Formula	Space group	Case	Method	Volume [Å³/atom]	measured
La2ZnZrO6	Cmc21	-	r2SCAN+rVV10	14.0	-
SrRuCuZn	R3m	-	DFT (PBEsol)	20.7	-
TaW4Cr4	I4/mmm	+1% biaxial strain in the (001) plane	MACE-MPA-0 (machine-learned potential)	14.6	-
C8H7BrO2	P-1	+2% biaxial strain in the (001) plane	rVV10	10.6	unstrained C8H7BrO2 (P-1): volume 10.70 Å³/atom (173 K, diffraction)
Mg5TiO6	P-3m1	-	DFT (r2SCAN)	9.4	-
ZnMn2CrO6	R3	-	MACE-MPA-0 (machine-learned potential)	10.4	-
ScAsTe3	R3m	-	HSE06+D3	26.7	-
neptunium trichloride	P63/m	-	r2SCAN+U	26.0	volume 25.36 Å³/atom (diffraction)
Sn2Pb3Se6	C2	-	DFT (r2SCAN)	30.3	-
TiV3Te8	R-3m	-	r2SCAN+rVV10	27.0	-
Fe2Ga(AsO4)3	C2	-	hybrid DFT (HSE06)	15.1	-
MoAgCl6	R-3	+2% uniaxial strain along [1-100]	DFT (r2SCAN)	24.0	-
silver indium telluride	I-42d	-	PBEsol+D3(BJ)	31.8	volume 33.02 Å³/atom (diffraction)
LiCe2HfS5	Cmc21	-	DFT (r2SCAN)	21.0	-
PtIrGe2	Pmc21	-	vdW-DF2	18.5	-
Ni5Ag3	Cmmm	-	DFT (r2SCAN)	13.0	-